Crystal & Symmetry & Method & Result & experimental value \\
\hline
Na5WO4N & No. 36 & r2SCAN meta-GGA & mean Bader charge (Na) 0.86 e; mean Bader charge (W) 2.75 e; mean Bader charge (O) -1.38 e; mean Bader charge (N) -1.52 e & - \\
Hg5CrO6 & C2/c & r2SCAN+U & volume 18.2 Å³ per atom & volume 17.91 Å³/atom (diffraction) \\
HfZr2N & Cmc21 & r2SCAN meta-GGA & field gradient Vzz (Hf) 16.8 ×10²¹ V/m²; field gradient's asymmetry (Hf) 0.47; quadrupole coupling size (Hf) 1366 MHz; highest NQR line (Hf) 286 MHz; field gradient Vzz (N) 0.66 ×10²¹ V/m²; field gradient's asymmetry (N) 0.54 & - \\
CsNiPdF6 & No. 5 & r2SCAN+U & electron mass (at 17° from [101]) 20 m_e; electron mass (along b) 25 m_e & - \\